First-principles data

At the r²SCAN+rVV10 with HSE06 band edges level, the cubic LiBr(100)/cubic GaAs(100) interface, coincidence cell 2 shows a valence offset (film less substrate) of -2.70 eV and a conduction offset (film less substrate) of 2.12 eV.
According to r2SCAN meta-GGA, Au2 Mg1 Pd5 (I4/mmm) has a bulk modulus of 161 GPa.
At the r2SCAN meta-GGA level, Ga1 Ir1 (C2/m) shows a volume of 14 Å³ per atom. Experimentally, Ga1 Ir1 (Pm-3m) has a volume of 13.55 Å³/atom (diffraction).
At the r²SCAN+rVV10 level, Cl1 In2 Te1 (Pmmn) shows a reflectance (450 nm) of 36 %, a reflectance (550 nm) of 39 %, a reflectance (633 nm) of 38 % and a reflectance (650 nm) of 37 %.